DFT results

## yttrium scandium magnesium carbide (Y2ScMgC) in P4/mmm
r²SCAN results
states at the Fermi level: 0.83 per eV per atom

## magnesium cadmium mercury telluride (Mg2CdHgTe4) in I-4, +3% biaxial strain in the (001) plane
HSE06 results
strain normal to the (001) plane: -3.992 %

## barium calcium telluride (BaCaTe4) in P4/nbm
r2SCAN+rVV10 results
rms displacement at 298 K (Ba, c): 0.106 Å
rms displacement at 298 K (Ba, perpendicular to c): 0.119 Å
rms displacement at 298 K (Ca, c): 0.113 Å
rms displacement at 298 K (Ca, perpendicular to c): 0.124 Å
rms displacement at 298 K (Te, c): 0.122 Å
rms displacement at 298 K (Te, perpendicular to c): 0.117 Å

## CaPt2GeSi in P4/nmm
r2SCAN+rVV10 results
density of states within about 0.2 eV of the Fermi level: 0.413 states/eV per atom

## Ti3Co2Sn3 in P-62m
r²SCAN results
reflectance (450 nm): 52 %
reflectance (550 nm): 51 %
reflectance (633 nm): 53 %
reflectance (650 nm): 53 %

## GeS in P2_1/m
rVV10 results
volume: 22 Å³ per atom
lab value: GeS (Pnma): volume 20.48 Å³/atom (diffraction)

## intermetallic Zr2TiZn3, thin (101)-oriented layer, about 12 Å thick ({310} on the underlying cubic axes)
HSE06 results
work function: 3.9 eV

## lanthanum rhodium copper antimonide (La2Rh4CuSb3) in P-4m2
r²SCAN results
unscreened plasma energy of free electrons: 2.93 eV
least unscreened plasma energy over polarisations: 2.04 eV
lowest plasmon: 13.75 eV
sunlight absorbed by an opaque piece: 48 %
daylight through a 10 nm film: 29 %
width of hyperbolic range: 0.00 eV

## Fe2O2F5 in Imma
r2SCAN+U results
effective density of valence states at 300 K: 2.2e+20 per cm³
distance to the next valence band of its spin: 0.00 eV
distance to the valence top of the other spin: 1.11 eV

## silver zinc gallium telluride (AgZnGaTe3) in I-42d
HSE06 results
calculated band gap: 1.4 eV

## francium sodium iodide (Fr2NaI) in P4/mmm
r2SCAN+rVV10 results
mean Bader basin volume (Fr): 55.0 Å³
mean Bader basin volume (Na): 69.6 Å³
mean Bader basin volume (I): 58.5 Å³

## aluminum fluoride (AlF3) in Pm-3m
r²SCAN results
field gradient Vzz (Al): 0.00 ×10²¹ V/m²
field gradient Vzz (F): 12.8 ×10²¹ V/m²
field gradient's asymmetry (F): 0.00

## indium aluminum phosphide (InAlP2) in I-42d, p-type conduction
HSE06 + SOC results
Seebeck coefficient at 900 K (doping 1e+18 per cm³): 716 μV/K
Seebeck coefficient at 900 K (doping 1e+19 per cm³): 518 μV/K
Seebeck coefficient at 900 K (doping 1e+20 per cm³): 322 μV/K
Seebeck coefficient at 900 K (doping 1e+21 per cm³): 144 μV/K

## ZnZr4C2Sb in P-6m2
r²SCAN results
unscreened plasma energy of free electrons: 3.67 eV
least unscreened plasma energy over polarisations: 2.23 eV
lowest plasmon: 16.56 eV
plasmonic quality −ε1/ε2 at 633 nm: 0.47
sunlight absorbed by an opaque piece: 43 %
daylight through a 10 nm film: 38 %

## LaRh in Cmcm
BEEF-vdW results
formation energy: -0.8 eV per atom
lab value: formation enthalpy -113 kJ/mol (298 K, high temperature calorimetry)

## nickel manganese oxide (Ni2Mn3O8) in P6_3mc, temperature: 300
r2SCAN+U+rVV10 results
share of the heat-carrying phonons' scattering that is by four-phonon collisions at 300 K by the Boltzmann equation in r2SCAN+U: 3.0 %
free path beyond which half of the heat is carried at 300 K by the Boltzmann equation in r2SCAN+U: 32.6 nm

## intermetallic Ir2MoGa in P4/mmm
r²SCAN results
remark: metallic, and in good metals electrons carry most of the heat
electronic thermal conductivity by Wiedemann Franz at 300 K (PBEsol): 65 W/(m K)
bulk over shear modulus: 2.07
longitudinal sound speed: 5.43 km/s
transverse sound speed: 2.94 km/s
mean sound speed: 3.28 km/s
Debye temperature: 403 K
minimum lattice thermal conductivity: 1.1 W/(m K)

## Cu8Zn in I4/mmm
r²SCAN results
interband ε2 (0.5 eV): 24
interband ε2 (0.75 eV): 8.3
interband ε2 (1 eV): 4.1
interband ε2 (1.25 eV): 2.2
interband ε2 (1.5 eV): 1.5
interband ε2 (2 eV): 4.5

## rubidium sodium calcium bromide (Rb2NaCaBr5) in Cmc2_1
r2SCAN+rVV10 results
energy above hull: 33 meV/atom
cohesive energy: 3.42 eV/atom
density: 3.50 g/cm³

## KPF6 in R-3, n-type carriers
HSE06 + SOC results
Seebeck coefficient at 300 K (doping 1e+18 per cm³): -425 μV/K
Seebeck coefficient at 300 K (doping 1e+19 per cm³): -233 μV/K
Seebeck coefficient at 300 K (doping 1e+20 per cm³): -80 μV/K

## Ga4Hg2GeSiP8 in P-42m
HSE06 results
formation energy: -0.2 eV per atom

## potassium osmium bromide (K2OsBr6) in I4/mmm
HSE06 results
calculated least direct gap: 1.50 eV

## kamchatkite (KCu3O9S2Cl) in Pnma
r2SCAN+U results
field gradient Vzz (K): -1.62 ×10²¹ V/m²
field gradient's asymmetry (K): 0.93
quadrupole coupling size (K): 2.36 MHz
highest NQR line (K): 1.34 MHz
field gradient Vzz (Cl): -7.99 ×10²¹ V/m²
field gradient's asymmetry (Cl): 0.32

## amorphous Sb21In20Ge6Se53
r2SCAN with HSE06's shift results
remark: a learned potential made the glass
refractive index at 1550 nm: 3.437

## intermetallic Au2Al2Sn in P6_3/mmc
Meep, on r2SCAN results
contrast of the mask's dense lines: 93.9 %
mask's difference in best focus between two pitches: 14.7 nm

## SiSSe in C2/m, -4.5% biaxial strain in the (001) plane, other dimensions held
HSE06+D3 results
mean distance to the nearest neighbour: 2.161 Å
shortest distance from S to its first shell of neighbours: 2.116 Å
longest distance from S to its first shell of neighbours: 2.116 Å

## La2RhZn5 in Cmcm
r²SCAN results
field gradient Vzz (Rh): 10.4 ×10²¹ V/m²
field gradient's asymmetry (Rh): 0.14

## Y5Co2Al2 in Pbam
r²SCAN results
states at the Fermi level per eV per atom of its element (Y 4d): 0.54
states at the Fermi level per eV per atom of its element (Co 3d): 0.49
states at the Fermi level per eV per atom of its element (Al 3p): 0.34

## CoIr3 in Imm2
r²SCAN results
field gradient Vzz (Co): -0.93 ×10²¹ V/m²
quadrupole coupling size (Co): 9.46 MHz
highest NQR line (Co): 1.97 MHz

## KCe(SO4)2·H2O in P2_1/c
HSE06 results
electronic permittivity: 2.49
refractive index: 1.58
birefringence: 0.053
reflectance below the gap: 0.050
electronic polarisability: 15.6 Å³ per formula unit
lab value: refractive index 1.61 (single crystal, at 488 nm, greatest principal value, 298 K)

## indium gallium aluminum arsenide (InGa2Al3As6) in R3
r²SCAN results
lattice constant a: 7.016 Å
lattice constant c: 19.99 Å
density: 4.588 g/cm³
mean distance to the nearest neighbour: 2.467 Å

## intermetallic MgScRhZn in F-43m, (110) surface plane, 6.8 Å film
BEEF-vdW results
remark: doubtful: it includes the strain energy of another functional's geometry
surface energy: 1.2 J/m²